Calculated properties

We ran r²SCAN+U on Cr4(P4O13)(PO4)(P2O7) in P-1 and found that its average Cr Bader charge is 2.06 e, its average P Bader charge is 3.90 e and its average O Bader charge is -1.48 e. We ran r²SCAN+U on Ba4NiSbO8 in Cmmm (at 300 K) and found that its lattice thermal conductivity (κ_l) along [100] is 5.2 W/m-K, its κ_lat (b axis) is 3.8 W/m-K and its c-axis lattice thermal conductivity is 5.3 W/m-K. We ran HSE on NiAsF in P21 and found that its computed minimum vertical gap between the valence and conduction bands is 1.06 eV. When a Li-for-Mg substitution (Li_Mg) in antifluorite magnesium germanide (in the growth that favours it most) is calculated with r²SCAN with HSE06 band edges, the E_form at the VBM (q = 0) is 0.29 eV and the E_form at the VBM (q = -1) is 0.31 eV. We ran r²SCAN on BiGaO4 in Cmmm and found that its spectral reflectance R(λ) at 450 nm is 20 %, its spectral reflectance R(λ) at 550 nm is 19 %, its spectral reflectance R(λ) at 633 nm is 20 % and its spectral reflectance R(λ) at 650 nm is 20 %. We ran r²SCAN+rVV10 on amorphous In11Sn7S82 (remark: a learned potential made the glass) and found that its density ρ is 3.059 g cm⁻³, its Young's modulus is 20.1 GPa, its mean coordination number ⟨r⟩ is 2.76, its average nearest-neighbor bond length is 2.377 Å and its energy of formation from the elements is -0.177 eV atom⁻¹. We ran v2-sregTM on BaCoC2O6 in R-3m, No. 166 (no spin) and found that its density of states N(E) averaged over approximately E_F ± 0.4 eV is 0.247 states/eV per atom. When calcium scandium silicate garnet is calculated with a calculation of Ce³⁺'s light (r²SCAN+U ΔSCF and a learned potential's force constants), the width per band of the emission doublet of trivalent cerium at room temperature is 250 meV. When a Ho-for-Zn substitution (Ho_Zn) in Mg2ZnSeS2 in Cmc21, No. 36 (in the growth that favours it most) is calculated with r²SCAN with HSE06 band edges (remark: further charges may be stable), the E_form at the VBM (q = +1) is -1.24 eV, the E_form at the VBM (q = 0) is 2.16 eV, the E_form at the VBM (q = -1) is 6.04 eV and the E_form at the VBM (q = -2) is 10.44 eV. We ran r²SCAN with HSE06 band edges on a F-for-O substitution (F_O) in wollastonite-type calcium metagermanate (site 2i at 0.23 0.64 0.54, in the growth that favours it most) and found that its E_form at the VBM (q = +1) is -2.22 eV, its E_form at the VBM (q = 0) is 1.65 eV and its E_form at the VBM (q = -1) is 4.81 eV. We ran GGA-PBEsol on Na2AuCl in Fm-3m (remark: without LO-TO splitting) and found that its top zone-centre optical mode is 150 1/cm. When scheelite-type barium tungstate in I41/a, No. 88 (at 6 GPa) is calculated with HSE06+BSE, the binding energy of the lowest Q = 0 exciton is 1.820 eV, the lowest bright exciton energy is 4.829 eV and the index of refraction n at a wavelength of 589 nm accounting for electron-hole attraction is 1.988. As measured, BaWO4 (I41/a) at ambient pressure has a refractive index of 1.84. When the Ia-3 lutetium oxide (100)/Pmc21 AlInN2(010) [wurtzite (10-10)] heterojunction is calculated with r²SCAN+rVV10 with HSE06 band edges, the valence band discontinuity ΔE_v (positive if higher in Lu2O3) is -1.09 eV and the conduction band discontinuity ΔE_c (positive if higher in Lu2O3) is 2.11 eV. When Tl2InTiBr6 in P-1, No. 2 is calculated with r²SCAN+U+rVV10, the local magnetic moment on Ti is 0.89 Bohr magnetons. When cobalt diselenide in P-3m1, No. 164 is calculated with r²SCAN+rVV10, the bare Drude plasma energy is 4.36 eV, the smallest eigenvalue of the unscreened plasma frequency tensor is 3.20 eV, the energy of the lowest plasmon mode is 6.35 eV, the opaque-surface solar absorptance α_sol is 45 %, the visible light transmittance of a 10 nm film is 29 % and the width of the hyperbolic region is 0.00 eV. We ran r²SCAN with HSE06 band edges on the O self-interstitial (O_i) in scandium tantalate in Pnc2, No. 30 (remark: further charges may be stable) and found that its zero-phonon transition energy for hole capture by the q = -1 defect is 2.99 eV, its relaxation energy for hole capture in charge state -1 is 2.12 eV, its E_em (radiative h⁺ capture, initial charge -1) is 0.87 eV and its spectral width of the emission at room temperature (h⁺ capture, initial q = -1) is 0.84 eV. We ran r²SCAN+rVV10 on Pnma calcium titanate (001)/P21/c lanthanum tantalate (001), lattice match 2 and found that its work of separation (WoS) is 1.31 J/m2, its shortest interfacial contact distance is 2.13 Å and its interface dipole is -0.137 eV. When Hf3TiPt6 in Amm2 (+1% biaxial strain in the (001) plane) is calculated with r²SCAN, the longest Ti bond length in the first coordination shell is 3.460 Å and the relative change in the (001) interplanar spacing is -0.772 %. We ran r²SCAN on Pd9Pt2Sb in P4/mmm, No. 123 and found that its average Pd Bader charge is -0.02 e, its average Pt Bader charge is -0.25 e and its average Sb Bader charge is 0.71 e. We ran r²SCAN on Zr4AlC3 in P63/mmc and found that its elastic constant C11 is 354 GPa, its elastic constant C12 is 81.7 GPa, its elastic constant C13 is 78.5 GPa, its elastic constant C33 is 291 GPa and its elastic constant C44 is 117 GPa. We ran r²SCAN+rVV10 on NpH2Br6 in Pnnm, No. 58 and found that its d_NN(H–Br) is 1.71 Å and its d_NN(Np–Br) is 2.65 Å. We ran r²SCAN on NbNiPd6 in Fmmm, No. 69 (remark: metallic, and in good metals electrons carry most of the heat) and found that its K/G is 2.76, its v_l is 5.10 km/s, its transverse acoustic velocity is 2.52 km/s, its mean sound speed is 2.83 km/s, its T_D is 345 K and its minimal lattice thermal conductivity (k_min) is 0.94 W/m-K. We ran Boltzmann equation in the hybrid HSE06 on chalcopyrite zinc silicon arsenide in I-42d, No. 122 and found that its coherence fraction κ_C/κ_L at room temperature (HSE06, BTE) is 1.00 %, its ratio of maximum to minimum directional lattice thermal conductivity at room temperature from the Boltzmann transport equation with HSE06 is 1.03, its HSE06 Boltzmann-transport lattice thermal conductivity κ_l along the poorest-conducting direction at room temperature is 20.70 W/m-K, its mean relative phonon linewidth at room temperature (BTE, HSE06) is 0.50 % and its orientation-averaged phonon thermal conductivity at room temperature calculated with the HSE06 hybrid functional is 21.1 W/m-K. In experiments on ZnSiAs2 (I-42d), the thermal conductivity is 14 W/(m K) (300 K). We ran r²SCAN+U on RaMn(CO3)F2 in P63/m, No. 176 and found that its Curie–Weiss temperature is -36 K. When K2NiRh2O6 in C2/m, No. 12 is calculated with r²SCAN+U, the number of 2p electrons per oxygen atom in filled states is 4.9 and the oxygen 2p band centre (filled states only, valence band top at zero) is -3.68 eV. When La2PdAg in Amm2, No. 38 is calculated with r²SCAN, the number of 4d electrons per silver atom in filled states is 9.7 and the barycentre of the filled part of the Ag 4d band referenced to the Fermi energy is -5.48 eV. When Sc2MnGe2 in P4/mbm, No. 127 is calculated with r²SCAN, the elastic constant C11 is 155 GPa, the elastic constant C12 is 36.0 GPa, the elastic constant C13 is 63.6 GPa, the elastic constant C33 is 176 GPa, the elastic constant C44 is 86.7 GPa and the elastic constant C66 is 78.2 GPa. When Ca2SiO3(OH)2 in Pbca is calculated with r²SCAN shifted to the HSE06 gap, the refractive index for 589 nm light polarised parallel to the a-axis is 1.65, the RI at 589 nm (along b) is 1.64 and the refractive index along the c axis at 589 nm is 1.63. In the lab, it shows a refractive index of 1.62 (α-dicalcium silicate hydrate, orthorhombic, at 589 nm, middle principal value). We ran r²SCAN on LaMgPtZn2 in Imm2 and found that its electronic DOS at the Fermi energy is 0.56 per eV per atom. When TaZnGa2 in P4/mmm is calculated with r²SCAN, the interband imaginary permittivity ε″ at 0.5 eV is 45, the interband imaginary permittivity ε″ at 0.75 eV is 38, the interband imaginary permittivity ε″ at 1 eV is 27, the interband imaginary permittivity ε″ at 1.25 eV is 17, the interband imaginary permittivity ε″ at 1.5 eV is 17 and the interband imaginary permittivity ε″ at 2 eV is 13. We ran r²SCAN on Ca2CuUS5 in Cmc21 and found that its modulus of the U atomic spin moment with SO coupling is 1.09 Bohr magnetons. When 1L-tin disulfide/1L-gallium germanium telluride is calculated with r²SCAN+rVV10 with HSE06 band edges (remark: unreliable, as it has next to no gap; this method failed a lab check: barrier for holes), the valence band discontinuity ΔE_v (positive if higher in GaGeTe) is 2.04 eV.